First-principles data

MgGa₃Sn (Pmmn, No. 59) / r2SCAN / unscreened plasma energy of free electrons 6.97 eV / least unscreened plasma energy over polarisations 6.74 eV / lowest plasmon 13.38 eV / plasmonic quality −ε1/ε2 at 633 nm 0.94 / sunlight absorbed by an opaque piece 19 % / daylight through a 10 nm film 10 %
SrCuSF (P4/nmm, No. 129) / r2SCAN / field gradient Vzz (F) 1.56 ×10²¹ V/m² / field gradient's asymmetry (F) 0.00
cubic Al (100)/cubic NdSb (100) junction / r2SCAN+rVV10 / work of separation 1.10 J/m² / shortest distance across 2.83 Å / contact potential 0.365 eV
(001)-oriented Ag₂MgSiS₄ surface (I4̄2m, No. 121) / r2SCAN / surface energy 0.40 J/m2
GeSb₁₂O₂₀ (I23, No. 197) / HSE06 / computed least direct gap 3.80 eV / computed band gap with spin-orbit coupling 3.32 eV / density 6.21 g/cm³ / energy above competing phases 85 meV/atom
K₂S₃O₆ (potassium trithionate) (Pnma, No. 62) / r2SCAN / elastic constant (C44) 8.0 GPa / elastic constant (C55) 7.8 GPa / elastic constant (C66) 7.6 GPa
Lu5Ir2 (C2/c) / r2SCAN / mean interband ε2 from 800 to 2500 nm 37
Au₄SnSb₃ (Pm3̄m, No. 221) / r2SCAN / absorption of a small sphere in water (400 to 700 nm) 6.8 μm²/μm³ / absorption of a small sphere in water (700 to 1350 nm) 1.9 μm²/μm³
Ag₂O (silver(I) oxide) (Cmcm, No. 63) / r2SCAN / volume 15.7 Å³/atom [measured: Ag2O (Pn-3m): volume = 17.98 Å³/atom (diffraction)]
SrBiO3 (R-3) / r2SCAN / gap slope with pressure 10.3 meV/GPa / computed gap slope with log volume -1.15 eV / computed least direct gap slope with log volume -2.13 eV / hydrostatic bulk modulus 111 GPa
C17H13ClCuN4O4 (P-1) / r2SCAN+rVV10 / nearest neighbours (N–H) 1.03 Å / nearest neighbours (C–H) 1.08 Å / nearest neighbours (O–N) 1.23 Å / nearest neighbours (C–O) 1.26 Å / nearest neighbours (C–N) 1.34 Å / nearest neighbours (C–C) 1.37 Å
Eu₂(CO₃)₂(C₂O₄)·2H₂O (Amm2, No. 38) / r2SCAN / cohesive energy 5.31 eV/atom / density 3.08 g/cm³